{"formula": "C4H5O5N3 (Cmc21, 68 atoms per cell, 150 K, diffraction)", "source": "measured", "volume of the conventional unit cell [Å³]": 656.1}
{"formula": "Cu2CdGeTe4 (stannite, I-42m, Z = 2, 300 K)", "source": "measured", "volume of the conventional unit cell [Å³]": 446.3}
{"formula": "Tb2Ni2In (Cmmm, Z = 2, polycrystal, 60 K, neutron powder diffraction)", "source": "measured", "volume of the conventional unit cell [Å³]": 204.2}
{"formula": "C6H3OCl3 (P21/c, 52 atoms per cell, 297 K, diffraction)", "source": "measured", "volume of the conventional unit cell [Å³]": 726.1}
{"formula": "CeCO3F (P-62c, Z = 6, diffraction)", "source": "measured", "volume of the conventional unit cell [Å³]": 434.6}
{"formula": "ZnH4C4O4 (C2, 26 atoms per cell, 293 K, diffraction)", "source": "measured", "volume of the conventional unit cell [Å³]": 269.1}
{"formula": "Ba2LiTcO6 (cubic ordered perovskite, Fm-3m, Z = 4)", "source": "measured", "volume of the conventional unit cell [Å³]": 529.9}
{"formula": "YbMgNi4 (F-43m, 24 atoms per cell, single crystal, powder X-ray diffraction)", "source": "measured", "volume of the conventional unit cell [Å³]": 349.7}
{"formula": "KF (rock salt, Fm-3m, 8 atoms per cell, X-ray diffraction)", "source": "measured", "volume of the conventional unit cell [Å³]": 154}
{"formula": "LaB6 (Pm-3m, 7 atoms per cell, diffraction)", "source": "measured", "volume of the conventional unit cell [Å³]": 71.87}
{"formula": "NaAgO (I4/mmm, Z = 8)", "source": "measured", "volume of the conventional unit cell [Å³]": 418.4}
{"formula": "LaH2 (Fm-3m, Z = 4, diffraction)", "source": "measured", "volume of the conventional unit cell [Å³]": 182}
{"formula": "Mn2Sb2O7 (P3121, Z = 6, diffraction)", "source": "measured", "volume of the conventional unit cell [Å³]": 779.4}
{"formula": "Rb2NiO2 (I4/mmm, Z = 2, diffraction)", "source": "measured", "volume of the conventional unit cell [Å³]": 228.2}
{"formula": "C10H7N2O2 (P-1, Z = 2, 173 K, diffraction)", "source": "measured", "volume of the conventional unit cell [Å³]": 427.2}
{"formula": "AuCs (CsCl type, Pm-3m, 2 atoms per cell)", "source": "measured", "volume of the conventional unit cell [Å³]": 77.42}
{"formula": "Ba4Ru3O10 (Cmce, Z = 4, single crystal, 20 K, synchrotron single-crystal X-ray diffraction)", "source": "measured", "volume of the conventional unit cell [Å³]": 993.1}
{"formula": "AlPd (β, Pm-3m, 2 atoms per cell)", "source": "measured", "volume of the conventional unit cell [Å³]": 27.98}
{"formula": "Y(P3Ru)4 (Im-3, 34 atoms per cell, powder X-ray diffraction)", "source": "measured", "volume of the conventional unit cell [Å³]": 517.6}
{"formula": "TaAl3 (I4/mmm, Z = 2)", "source": "measured", "volume of the conventional unit cell [Å³]": 126}
{"formula": "CdSbS2Br (C2/m, Z = 4, 293 K, diffraction)", "source": "measured", "volume of the conventional unit cell [Å³]": 491.3}
{"formula": "YbFI (PbFCl type, P4/nmm, Z = 2)", "source": "measured", "volume of the conventional unit cell [Å³]": 147.6}
{"formula": "Ni(H2O)6SiF6 (J6_1 type, R-3, hexagonal axes, 78 atoms per cell)", "source": "measured", "volume of the conventional unit cell [Å³]": 708.5}
{"formula": "BH10CN3 (I41/amd, 120 atoms per cell, 296 K, diffraction)", "source": "measured", "volume of the conventional unit cell [Å³]": 1100}